Calculated properties

InAl3P2As2 [P3m1, no. 156]; PBEsol (remark: without LO-TO splitting); top zone-centre optical mode: 430 cm⁻¹
Pnma YScO3(110) on I41/amd SrCu2O2(100); r²SCAN+rVV10 with HSE06 band edges; band offset VBM(YScO3) − VBM(SrCu2O2): -1.76 eV; band offset CBM(YScO3) − CBM(SrCu2O2): 1.45 eV
CaCl2 [P4_2/mnm, no. 136]; SevenNet-l3i5 (machine-learned potential); cell volume per atom: 29.3 Å³ per atom [observed: CaCl2 (Pnnm): volume = 28.09 Å³/atom (diffraction)]
anticotunnite Mg2Si, T/K = 300; r2SCAN (remark: metallic, and in good metals electrons carry most of the heat; the lattice part leaves out scattering by electrons, so may be too high); electronic thermal conductivity κe at room temperature estimated using the Wiedemann-Franz law: 12 W/m-K; lattice thermal conductivity (kL): 2.2 W/m-K; lattice thermal conductivity κl in the absence of isotopic disorder: 2.2 W/m-K; lattice thermal conductivity including grain-boundary scattering (100 nm grains): 1.9 W/m-K; thermal diffusivity α (lattice only): 1.1 mm²/s; ρc_v: 1.93 MJ/(m³ K); anharmonic phonon linewidth as a percentage of phonon frequency (weighted by heat capacity): 3.2 [observed: Mg2Si (Fm-3m): thermal conductivity = 8 W/(m K) (300 K, lattice part, approximate)]
C15 CaIr2; r2SCAN; maximum local magnetic moment: 0.24 μ_B; magnetization: 0.10 T; spin polarization ratio at the Fermi energy (absolute value): 2 %; magnetic energy difference ΔE = E_other − EFM (lowest-energy other order): 4.8 meV per magnetic atom
RuPS [P2_1/c, no. 14], As on the S site; r²SCAN with HSE06 band edges; transition level (−1/+1) above Ev: 0.46 eV; transition level (−1/+1) below Ec: 0.78 eV
Ba3Zn3Ga [P-1], Zr substituting for Ba (7-fold site), 1 in 12; r²SCAN+SOC; mean density of states in a window of roughly ±0.4 eV centred on EF: 0.749 states/eV per atom
TaFeP2 [Pnma, no. 62]; r2SCAN; ρλ along the worst axis: 44.6 ×10⁻¹⁶ Ω m²; current spin polarisation P: 8 %
amorphous Ge0.31Se0.25Sb0.23Te0.21; r²SCAN with HSE06's shift (remark: a learned potential made the glass); optical constant n at 1550 nm: 4.731
P-6m2 WC(10-10) on R-3m KYS2(0001); r²SCAN+rVV10 with HSE06 band edges (remark: this method failed a lab check: a barrier's change between two metals on one substrate); electron Schottky barrier: 2.96 eV; hole Schottky barrier: 0.297 eV
cubic BP; r²SCAN+rVV10; calculated Eg: 1.40 eV [observed: band gap = 2.0 eV (300 K)]
Li2Cu3(SeO3)2(SeO4)2 [C2/c, no. 15]; r²SCAN+U; distance to the convex hull: 0.0 meV per atom; mass per unit volume: 4.20 g cm⁻³
Rb4SiSe4 [P4_2/nmc, no. 137]; r²SCAN+rVV10; valence-band separation Ev1 − Ev2: 0.00 eV
Zr2Rh2Au [P4/mbm, no. 127]; r2SCAN; zirconium electric field gradient (Vzz): 4.96 ×10²¹ V/m²; EFG asymmetry (Zr): 0.19; modulus of the zirconium nuclear quadrupole coupling e²Qq/h: 21.1 MHz; highest Zr NQR frequency: 6.29 MHz; rhodium electric field gradient (Vzz): 10.3 ×10²¹ V/m²; EFG asymmetry (Rh): 0.68
Ag2MgInS4 [I-4]; r2SCAN; ε2 at 3 eV excluding the intraband (Drude) term: 0.92; ε2 at 5 eV excluding the intraband (Drude) term: 4.1
Au2CdSiTe4 [I-42m, no. 121]; PET-OMat-S (machine-learned potential); ΔEf: -0.14 eV per atom
MoMn2B4(100) slab [Immm, no. 71], film 4.5 angstroms in thickness; r2SCAN (remark: doubtful: it includes the strain energy of another functional's geometry); surface energy γ: 2.98 J/m²
cubic GeV4S8; r2SCAN; one-dimensional rms displacement of Ge atoms at 298 K: 0.074 Å; one-dimensional rms displacement of V atoms at 298 K: 0.080 Å; one-dimensional rms displacement of S atoms at 298 K: 0.081 Å
chalcopyrite ZnSiAs2, Zn-on-Si antisite; r²SCAN with HSE06 band edges; N_unpaired (q = 0): 0.00; N_unpaired (q = -1): 1; N_unpaired (q = -2): 0.00
KNaReCl6 [P-31c, no. 163]; HSE06; calculated smallest direct band-gap energy Eg,dir: 3.17 eV
Mg3ZrCo8 [P3m1, no. 156]; r2SCAN; cell volume per atom: 13.4 Å³ per atom
P-43m Cu3TaSe4(100) on Fd-3m Si(110), fit 4; r²SCAN+rVV10; shortest film–substrate distance: 2.35 Å
C12H8O2S [P2_1, no. 4]; r²SCAN+rVV10; single-crystal elastic constant C46: 1.2 GPa
zinc-blende SiGe, defect pair of F at an interstitial site and Ga on the Si site, ordered arrangement of the alloy atoms; r2SCAN (remark: Ga_Si–F_i(0) can rearrange into a lower defect; Ga_Si–F_i can rearrange into a lower defect; F_i(+1) can rearrange into a lower defect; F_i can rearrange into a lower defect); association energy (Ga_Si⁻¹ + F_i⁺¹ -> (Ga_Si-F_i)⁰, > 0 is attractive): 0.43 eV
ZrAuInGa [Pmmm, no. 47]; r2SCAN; 450 nm reflectance: 55 %; 550 nm reflectance: 56 %; 633 nm reflectance: 54 %; 650 nm reflectance: 54 %
ZrCu2 [Cmcm, no. 63]; r2SCAN; ε2 at 0.5 eV excluding the intraband (Drude) term: 49; ε2 at 0.75 eV excluding the intraband (Drude) term: 36; ε2 at 1 eV excluding the intraband (Drude) term: 34; ε2 at 1.25 eV excluding the intraband (Drude) term: 30; ε2 at 1.5 eV excluding the intraband (Drude) term: 28; ε2 at 2 eV excluding the intraband (Drude) term: 26
BaLaZnRuO6 [I-4, no. 82]; r2SCAN; distance to the convex hull: 21 meV per atom; cohesive energy: 5.43 eV per atom; mass per unit volume: 7.01 g cm⁻³
amorphous Si64Al36 oxide; r²SCAN+rVV10 (remark: a learned potential made the glass; this method failed its lab check; its conductivities tend to be low); vibrational thermal conductivity at 600 K in the Allen–Feldman model: 1.12 W/m-K
RbCuC2 [P4_2/mmc, no. 131], holes; HSE06+SOC; peak thermoelectric power factor per relaxation time at room temperature: 53 ×10¹⁰ W/(m K² s); peak thermoelectric power factor per relaxation time at 600 K: 89 ×10¹⁰ W/(m K² s); peak thermoelectric power factor per relaxation time at 900 K: 100 ×10¹⁰ W/(m K² s)
Tb2Ti2O5S2 [I4/mmm, no. 139], T/K = 300; r2SCAN; median phonon group velocity (heat-carrying modes, κ_max direction): 2.7 km/s; median heat-carrier lifetime in the most thermally conductive direction: 8.9 ps
Rb2TlP7 [Cc, no. 9]; r²SCAN+rVV10; ΔEf: -0.34 eV per atom
BaPtSb [P-6m2]; Ziman's formula (on r²SCAN's electron-phonon coupling, with PBEsol's spin-orbit correction); relative increase in electron-phonon resistivity with temperature at room temperature in r²SCAN (spin-orbit correction included, if any): 0.341 % per K